Benchmark for BiB3O6 (C2)

Volume: calculated: r2SCAN+rVV10 10.81 Å³/atom | expt.: 11.13 Å³/atom (diffraction)
Heat capacity at 300 K: calculated: r2SCAN+rVV10, quasi-harmonic to first order, at constant pressure, with the electrons' part, if any 142 J/(K mol BiB3O6) | expt.: 169 J/(mol K) (heat capacity, 323 K)
Highest zone-center phonon (calculated without LO-TO splitting): calculated: r2SCAN+rVV10 1374 cm⁻¹ | expt.: 1484 cm⁻¹ (single crystal, 300 K, polarized infrared reflectivity)
Bulk modulus: calculated: r2SCAN+rVV10 55 GPa | expt.: 38 GPa (high-pressure powder XRD)
Thermal expansion at 300 K: calculated: r2SCAN+rVV10 13.7 10⁻⁶/K; r2SCAN+rVV10, quasi-harmonic to first order 13.1 10⁻⁶/K | expt.: 50.4 10⁻⁶/K (along b, 298.15 to 572.65 K, principal coefficient α2)
Density: calculated: r2SCAN+rVV10 5.18 g/cm³ | expt.: 4.9 g/cm³; 4.896 g/cm³